DFT results

- Zn3SnO (Pm-3m): HSE06 formation enthalpy -0.1 eV/atom
- MgRh4(110) (I4/m), Mg-terminated, with Rh beneath: r²SCAN workfunction 3.4 eV
- ordered CuIn0.5Ga0.5S2 (I-4), small electron polaron: r²SCAN (remark: no self-trapped carrier was found) E_ST 0.00 eV
- vertical ZrSe3/ZrSe2 heterostructure of monolayers: r2SCAN+rVV10 with HSE06 band edges (remark: this method failed a lab check: barrier for holes) VBM of ZrSe2 relative to ZrSe3 -0.176 eV
- Sr2H3B5O11 (C2): r²SCAN ⟨V_Bader⟩(Sr) 16.7 Å3, ⟨V_Bader⟩(H) 2.1 Å3, ⟨V_Bader⟩(B) 1.3 Å3, ⟨V_Bader⟩(O) 14.6 Å3
- RbCe(CO3)2 (C2/c): r2SCAN+U total magnetic moment per atom 0.1 Bohr magnetons per atom
- Sr3GeO (Pnma), V_O defect, Δμ at the growth limit of lowest defect ΔH_f: r2SCAN+rVV10 with HSE06 band edges (remark: further charges may be stable) midgap formation energy 0.85 eV
- ErGa6 (P4/nbm): anisotropic Eliashberg theory in r2SCAN anisotropic Migdal–Eliashberg critical temperature T_c calculated with r²SCAN 1.6 K
- amorphous Al88Si12 oxynitride with 16% N: r2SCAN+rVV10 (remark: a learned potential made the glass) ion-clamped dielectric constant 2.97, static dielectric constant 7.93
- alpha-BaAl2Ge2: HSE06 + spin-orbit coupling a-axis electrical conductivity per relaxation time σ/τ of the undoped material at 300 K 7.4 ×10¹⁸ per Ω m s, a-axis electrical conductivity per relaxation time σ/τ of the undoped material at 600 K 9.6 ×10¹⁸ per Ω m s, a-axis electrical conductivity per relaxation time σ/τ of the undoped material at 900 K 12 ×10¹⁸ per Ω m s, intrinsic electrical conductivity in the b direction divided by the relaxation time at 300 K 15 ×10¹⁸ per Ω m s, intrinsic electrical conductivity in the b direction divided by the relaxation time at 600 K 20 ×10¹⁸ per Ω m s, intrinsic electrical conductivity in the b direction divided by the relaxation time at 900 K 27 ×10¹⁸ per Ω m s
- ordered Cd0.8Mg0.2S0.2Te0.8 (R3m): r²SCAN minimum optical phonon frequency ω_min at the Γ point (imaginary modes negative) 21.53 cm⁻¹
- Gd6UO12 (R-3): r²SCAN total magnetic moment per atom 0.0 Bohr magnetons per atom
- Pd5PtAl6 (Immm): r²SCAN C44 92.0 GPa, C55 30.5 GPa, C66 91.9 GPa
- chalcopyrite BeGeP2, T = 300 K: r²SCAN lattice thermal conductivity (k_L) 68 W m-1 K-1, isotopically pure lattice thermal conductivity 81 W m-1 K-1, lattice thermal conductivity κ_L for 100 nm grains 16 W m-1 K-1, phononic thermal diffusivity 36 mm²/s, C_V 1.87 MJ/(m³ K), C_v-weighted anharmonic phonon linewidth as % of frequency 0.21
- Ba5Pt2O9 (P321), Ba_Pt defect, 2d site at (1/3, 2/3, 0.9): r2SCAN with HSE06 band edges acceptor level (-/0) below E_c 3.29 eV, double acceptor level (2-/-) above E_v 1.18 eV, double acceptor level (2-/-) below E_c 2.50 eV
- B2 TiFe: B3LYP shear modulus (isotropic average) 132 GPa, isotropic modulus of elasticity E 325 GPa, isotropic transverse contraction ratio 0.230, C11 429 GPa, C12 86.7 GPa, C13 86.7 GPa [measured: C11 310 GPa (B2 (CsCl type), ultrasonic resonance and velocity), C12 86 GPa (B2 (CsCl type), ultrasonic resonance and velocity)]